r2SCAN+U and HSE06 run on trigonal RbW3Cl9 (space group P-3) finished: high-frequency dielectric constant = 3.79, ionic dielectric constant ε_ion = 2.24, refr. index = 1.95, birefringence = 0.006, reflectance in the transparent region below the gap = 0.103, electronic part of the polarisability (α_el) = 39.2 Å³ per formula unit
HSE06 hybrid DFT run on trigonal RbHgRhF6 (space group P312) finished: computed band-gap energy = 3.55 eV
r2SCAN meta-GGA run on Pr2ErSi2 (space group P4/mbm) finished: average formation energy E_f for a vacancy set = 1.88 eV
dielectric-dependent PBE0 run on a-B0.5Ti0.5O1.07N0.46 on top of 4H-SiC (remark: a learned potential made the glass) finished: computed band gap of the dielectric = 4.067 eV
r2SCAN meta-GGA run on orthorhombic CaSnO3 (space group Cmcm) finished: m*_DOS (electrons) = 0.35 m0, CB effective density of states at 300 K = 5.3e+18 cm^-3, energy separation to the next conduction band = 2.12 eV, effective hole mass = 3.4 m0, hole density-of-states effective mass = 8.5 m0, valence band effective density of states N_v at 300 K = 6.2e+20 cm^-3
r2SCAN+rVV10 run on tetragonal CuAl5Te8 (space group P-42m) finished: average Cu Bader charge = 0.21 e, average Al Bader charge = 1.96 e, average Te Bader charge = -1.25 e
r2SCAN meta-GGA run on monoclinic NiTeSe3 (space group C2/m) finished: R(450 nm) = 52 %, R(550 nm) = 54 %, R(633 nm) = 56 %, R(650 nm) = 57 %
r2SCAN meta-GGA run on rhombohedral Be3B2O3N2 (space group R3m) finished: magnetic moment per atom = 0.00 μ_B/atom
r2SCAN meta-GGA run on natrolite (Na2Al2Si3O10·2H2O) finished: Bader volume averaged over Na sites = 8.7 Å3, Bader volume averaged over Al sites = 3.5 Å3, Bader volume averaged over H sites = 2.2 Å3, Bader volume averaged over Si sites = 2.7 Å3, Bader volume averaged over O sites = 18.6 Å3
DFT-LDA run on tetragonal scheelite BiVO4 (space group I41/a), +2% uniaxial strain along [001] finished: V/N = 12.5 Å^3/atom [measured: unstrained BiVO4 (Pbcn): volume 13.44 Å³/atom (diffraction)]
HSE06 with r2SCAN's spin-orbit shift run on vertical CdI2/MoSSe heterostructure of monolayers finished: computed band gap of the bottom layer = 1.938 eV, computed band gap of the top layer = 3.116 eV
r2SCAN meta-GGA run on trigonal KMoTeO6 (space group P-31c) finished: computed band-gap energy = 0.60 eV
r2SCAN meta-GGA run on cubic Ni3PtO (space group Pm-3m) finished: Ni 3d projected DOS at the Fermi level (states/eV per Ni atom) = 0.70, Pt 5d projected DOS at the Fermi level (states/eV per Pt atom) = 0.50, O 2p projected DOS at the Fermi level (states/eV per O atom) = 0.16
r2SCAN+rVV10 run on monoclinic CrTeSe4 (space group P2/c) finished: crystal density = 5.71 g/cc, decomposition energy (negative if stable) = 11 meV/atom, atomization energy per atom = 3.19 eV/atom, N(E_F) = 0.19 per eV per atom
r2SCAN meta-GGA run on cubic SnF3 (space group Fm-3m) finished: computed smallest same-k valence-to-conduction gap with SOC = 3.90 eV
r2SCAN with HSE06 band edges run on Ga4AsP3 (space group P-43m), Mg on Ga's site, in the growth that favours it most finished: defect formation energy ΔH_D,q (q = 0, E_F = E_V) = 1.38 eV, defect formation energy ΔH_D,q (q = -1, E_F = E_V) = 1.43 eV
r2SCAN meta-GGA run on orthorhombic PdCu3Al2 (space group Fddd) finished: minimum Cu–Cu interatomic distance = 2.46 Å, shortest Cu–Al distance = 2.55 Å, shortest Pd–Cu distance = 2.58 Å
r2SCAN+U run on Ba2CoNpO6 (space group Fm-3m) finished: cobalt site moment = 2.57 Bohr magnetons, neptunium site moment = 1.15 Bohr magnetons
r2SCAN meta-GGA run on Ta2VPt (space group P42/mmc) finished: Bader volume averaged over Ta sites = 15.2 Å3, Bader volume averaged over V sites = 11.9 Å3, Bader volume averaged over Pt sites = 23.2 Å3
r2SCAN shifted to the HSE06 gap run on cubic Er2(CO3)3 (space group I2_13) finished: direct absorption onset at α = 10 μm⁻¹ = 8.13 eV, direct optical absorption coefficient α at λ = 589 nm = 0.00 per μm, ideal solar cell efficiency for a 0.5 μm thick absorber with direct absorption only = 0.0 %
r2SCAN meta-GGA run on La2Ir5Ge4 (space group Fmmm) finished: V/N = 18.9 Å^3/atom
r2SCAN meta-GGA run on monoclinic Sr2ScHfO6 (space group C2/m) finished: ΔH_f = -3.33 eV/atom
GGA-PBEsol run on tetragonal ordered TiPdNiIn0.5Al0.5 (space group P-4m2) (remark: without LO-TO splitting) finished: ω_max(Γ) = 313 cm⁻¹
r2SCAN+rVV10 run on orthorhombic BiGe2Te4 (space group Cmcm) finished: density of states at the Fermi level = 0.56 per eV per atom
r2SCAN meta-GGA run on rhombohedral SrPd4Ga2Al (space group R-3m) finished: Al 3p PDOS per atom integrated over occupied states = 2.0, barycentre of the filled part of the Al 3p band referenced to the Fermi energy = -4.57 eV
r2SCAN+SOC run on tetragonal V5W3Pd4 (space group I4mm), I4mm ordered phase, 50% dissimilar pairs finished: DOS near E_F (about ±0.4 eV) = 0.761 states/eV per atom
r2SCAN meta-GGA run on Hf2Pt4Zn3 (space group C2/m) finished: ΔH_f = -0.85 eV/atom
r2SCAN meta-GGA run on CaBiO3 (space group R3) (remark: signs depend on the cell's orientation) finished: r33 = 4.45 pm/V, r41 = 3.34 pm/V, r51 = -1.68 pm/V, r13 = -0.53 pm/V, r11 = 0.44 pm/V, r22 = 0.03 pm/V
r2SCAN meta-GGA run on monoclinic Pd8AuAl2 (space group C2/m) finished: ⟨ε_2^inter⟩ (800–2500 nm) = 40
G0W0+BSE run on orthorhombic IF5 (space group Cmc2_1) finished: E_B of the lowest-lying direct exciton = 2.731 eV, lowest optically allowed excitonic transition energy = 5.916 eV, 589 nm refractive index with excitonic contributions included = 1.529
r2SCAN+U shifted to the HSE06 gap run on orthorhombic FeAlO3 (space group Pnma) finished: direct absorption onset at α = 1 μm⁻¹ = 3.82 eV, computed onset energy in excess of the band gap E_g = 0.08 eV, direct absorption onset at α = 10 μm⁻¹ = 4.02 eV, direct optical absorption coefficient α at λ = 589 nm = 0.00 per μm, ideal solar cell efficiency for a 0.5 μm thick absorber with direct absorption only = 0.2 %
GGA-PBEsol run on MgScZn3 (space group P21/m), neutral Zn vacancy (9-fold site), 40-atom cell finished: DOS near E_F (about ±0.4 eV) = 0.538 states/eV per atom